Calculations on L10 FePt with HSE03 yield a calculated band gap of 0.0 eV.

Calculations on Na3Cd2PaS6 (C2/m, #12) with DFT-r2SCAN yield a calculated band gap of 1.9 eV.

Calculations on ZrAs2 (Pnma, #62) with DFT-PBEsol yield a calculated band gap of 0.0 eV.

Calculations on HfP4O12 (Pbcn) with DFT-HSE06 yield a calculated band gap of 7.2 eV.

With r2SCAN+U, we obtain for ZnNiF4 (C2/c, #15) a calculated band gap of 4.7 eV.

With DFT-r2SCAN, we obtain for ZnInSnS4 (Imma, #74) a calculated band gap of 0.0 eV.

Calculations on PtZnSi4N4 (P42/mcm, #132) with DFT-HSE06 yield a calculated band gap of 2.4 eV.

Calculations on Pt6B (C2/c, #15) with DFT-r2SCAN yield a calculated band gap of 0.0 eV.

Calculations on K2TaPN4 (I-4, #82) with DFT-HSE06 yield a calculated band gap of 4.1 eV.

With DFT-r2SCAN, we obtain for Cm(OH)2Br (P21/m, #11) a calculated band gap of 4.1 eV.

Calculations on Mg30FeSnO32 (P4/mmm) with DFT-HSE06 yield a calculated band gap of 2.9 eV.

With SCAN+rVV10, we obtain for Ge5Si3 (R3m) (-1.2% uniaxial strain along [11-20]) a calculated band gap of 0.6 eV.

With DFT (LDA), we obtain for CaNi2Si (P63/mmc, #194) a calculated band gap of 0.0 eV.

Calculations on Ag6MgBr8 (Fm-3m, #225) with r2SCAN+rVV10 yield a calculated band gap of 1.4 eV.

Calculations on SrCa2Ga (Cmcm) with DFT-r2SCAN yield a calculated band gap of 0.0 eV.

Calculations on WZrSe4 (Cmm2, #35) with DFT-HSE06 yield a calculated band gap of 0.0 eV.

With DFT (LDA), we obtain for Sn3Pb3S2Se4 (C2, #5) (-0.5% biaxial strain in the (010) plane) a calculated band gap of 0.0 eV.

Calculations on LaRhGa4Si2 (P4/mmm, #123) with PBEsol+DMFT yield a calculated band gap of 0.0 eV.

With MS-PBEl, we obtain for Cu3VS2Te2 (Cmm2) a calculated band gap of 0.7 eV.

With LDA (VWN), we obtain for Ba2SnNbO6 (Fm-3m, #225) a calculated band gap of 0.0 eV.

Calculations on RbNbTeO6 (Imma, #74) with DFT-r2SCAN yield a calculated band gap of 3.1 eV.

With DFT-r2SCAN, we obtain for La2Th2O7 (P-4m2) a calculated band gap of 3.2 eV.

With DFT-HSE06, we obtain for 8H-ZnS (P63mc, #186) (at 12 GPa) a calculated band gap of 4.0 eV. Measurements on ZnS (8H, P63mc) at ambient pressure find a band gap of 3.83 eV.

With PBEsol+D3(BJ), we obtain for ordered Cd0.25Zn0.75S (P-43m, #215) a calculated band gap of 1.8 eV. Experimentally, Cd0.25Zn0.75S (alloy, P63mc) has a band gap of 3.2 eV (film, optical absorption).